In the lab, CaH2 (Pnma) shows a = 5.97, b = 3.602, c = 6.834 Å (150 K, diffraction, on the paper's own axes). alpha-CaH2 was studied in HSE06, where its unit-cell edge length a equals 5.899 Å, its b-axis length equals 3.567 Å and its cell parameter along the c axis equals 6.755 Å.